Simulation summary

Al2ScSn in P4/mmm; LDA; electronic density of states near the Fermi level (within about 0.2 eV): 0.500 states/eV per atom
Ruddlesden-Popper Ba₂ZrO₄ in I4/mmm, temperature: 300; Boltzmann equation in the hybrid HSE06; HSE06-BTE ⟨κ_l⟩ at room temperature: 3.23 W/m·K; lattice thermal conductivity along the least conductive direction at room temperature (BTE, HSE06): 2.65 W/m·K; lattice thermal conductivity anisotropy ratio κ_max/κ_min at room temperature (BTE, HSE06): 1.33; mean ratio of phonon linewidth to phonon frequency at room temperature from the Boltzmann equation with HSE06 force constants: 5.25 %; relative coherence contribution to the lattice thermal conductivity at room temperature (BTE, HSE06): 9.86 %
6R-tantalum disulphide; optB86b-vdW; electronic density of states near the Fermi level (within about 0.4 eV): 0.523 states/eV per atom
hexagonal Y-Ir compound YIr₂ in P6₃/mmc; r²SCAN; free-carrier plasma energy without interband screening: 1.79 eV; lowest unscreened intraband plasma energy over electric-field directions: 1.51 eV; energy of the lowest-lying plasmon: 10.26 eV; −ε′/ε″ (633 nm): 0.01; α_s (opaque sample): 37 %; T_vis of a 10 nm film: 15 %
CeRu2Si2 in I4/mmm; PBE0; volume per atom: 17 Å^3/atom; vs experiment: volume = 17.15 Å³/atom (diffraction)
monoclinic zirconium tungstate (ZrW₂O₈) in C2/c; r²SCAN; STH level depth: 2.05 eV; self-trapping energy for holes: 0.659 eV
monoclinic Mg(VO)₂(PO₄)₂ in P2₁/c; r²SCAN+U shifted to the HSE06 gap; E_onset (direct absorption, α = 1/μm): 3.55 eV; computed absorption onset energy minus bandgap: 0.12 eV; E_onset (direct absorption, α = 10/μm): 4.93 eV; 589 nm absorption coefficient due to k-conserving transitions: 0.00 per μm; ideal solar cell efficiency for a 0.5 μm thick absorber with direct absorption only: 0.9 %
monoclinic strontium platinum tin oxide Sr₂PtSnO₆ in P2₁/c; r²SCAN; valence-band separation E_v1 − E_v2: 0.00 eV
hexagonal U-Rh-In compound URhIn in P6̄2m, (0001) plane strained biaxially by +1.5%; HSE; computed energy gap: 0.0 eV
tetragonal magnesium manganese gallium oxide MgMnGaO₄ in P4₁22; r²SCAN+U; electron mass m* in the basal (ab) plane: 3.2 m_e
triclinic Sr-Zn-Ga compound Sr₃Zn₈Ga₃ in P1̄, neutral point defect V_Sr (next to 4 Ga and 12 Zn), 28-site supercell; HSE; electronic density of states near the Fermi level (within about 0.4 eV): 0.309 states/eV per atom
C2N2Se in Cmce; HSE06+BSE; E_b^exc of the direct-exciton ground state: 2.066 eV; refractive index at 589 nm including excitonic effects: 1.851
orthorhombic hafnium zinc germanide Hf₂ZnGe₄ in Cmcm; r²SCAN; closest Ge–Ge contact distance: 2.59 Å; shortest Zn–Ge bond length: 2.62 Å; shortest Hf–Ge bond length: 2.76 Å
triclinic Ca-In compound Ca₈In₃ in P1̄; r²SCAN; Ca 3d projected DOS at the Fermi level (states/eV per Ca atom): 0.27; In 5s projected DOS at the Fermi level (states/eV per In atom): 0.003; In 5p projected DOS at the Fermi level (states/eV per In atom): 0.16
BaAgSe2 in P4/mmm; r²SCAN+rVV10; α_s (opaque sample): 59 %; width of the hyperbolic frequency range: 0.88 eV; average interband ε₂ between 800 and 2500 nm: 4.2
orthorhombic Fe-Pd-Pt compound Fe₂Pd₈Pt in Immm; r²SCAN; total magnetic moment per atom: 0.9 μB/atom